DFT results

## W2AgSrO8 [P-1, #2]
r²SCAN results
Neel temperature: 45 K
mean field temperature: 135 K
Curie Weiss temperature: -143 K
magnon bandwidth: 105 meV
fastest magnon speed: 91 km/s
slowest magnon speed: 4.8 km/s

## NiMnLaP2 [I-4m2, #119]
r²SCAN results
formation energy: -1.04 eV/atom

## Fe3Ge2 [R-3m], spins up-up-down
PBEsol results
density of states within about 0.2 eV of the Fermi level: 1.333 states/eV per atom

## NbSb3(PO4)6 [R3]
HSE06 results
theoretical least direct gap: 2.68 eV
theoretical band gap with spin-orbit coupling: 2.62 eV
theoretical least direct gap with spin-orbit coupling: 2.68 eV

## In2Ra3O5Cl2 [I4/mmm, #139], absolute temperature 300 K
r²SCAN results
median free path (heat carriers): 20 nm
median speed (heat carriers): 1.9 km/s
median lifetime (heat carriers): 12 ps

## chalcopyrite CuInSe2 [I-42d]
r²SCAN+rVV10 results
density: 5.77 g/cm³
energy above competing phases: -33 meV/atom
cohesive energy: 3.58 eV/atom
states at Fermi level: 0.00 per eV per atom
observed: density 5.75 g/cm³, cohesive energy 3.239 eV per atom (mass spectrometry)

## RuV2B2 [Cmmm, #65]
r²SCAN results
permittivity at 633 nm (ε1): 4.5
permittivity at 633 nm (ε2): 29

## rock-salt ZrN [Fm-3m], compare: structure
LDA results
volume in LDA: 11.58 Å³ per atom
formation energy in LDA: -2.143 eV per atom
observed: volume 11.99 Å³/atom (diffraction), formation enthalpy -365.5 kJ/mol (298 K)

## NiAs-type PtSb(0001) slab [P6_3/mmc, #194], Sb termination above Pt
r²SCAN results
work function: 4.65 eV

## P2/c MgWO4(11-1) on P21/c TaON(11-1)
r²SCAN+rVV10 with HSE06 band edges results
valence offset (film less substrate): -1.89 eV
conduction offset (film less substrate): -0.150 eV

## CdMgSe2 [P-4m2, #115], p-type transport
r²SCAN+SOC results
highest power factor over relaxation time (300 K): 9.0 ×10¹⁰ W/(m K² s)
highest power factor over relaxation time (600 K): 31 ×10¹⁰ W/(m K² s)
highest power factor over relaxation time (900 K): 57 ×10¹⁰ W/(m K² s)

## Ce3Ba2S8 [C2/m, #12]
r²SCAN+rVV10 shifted to the HSE06 gap results
refractive index at long wavelengths: 2.39
electronic permittivity: 5.71
refractive index at 589 nm: 2.74
birefringence at long wavelengths: 0.176
birefringence at 589 nm: 0.335
onset of direct absorption at 1 per μm: 2.40 eV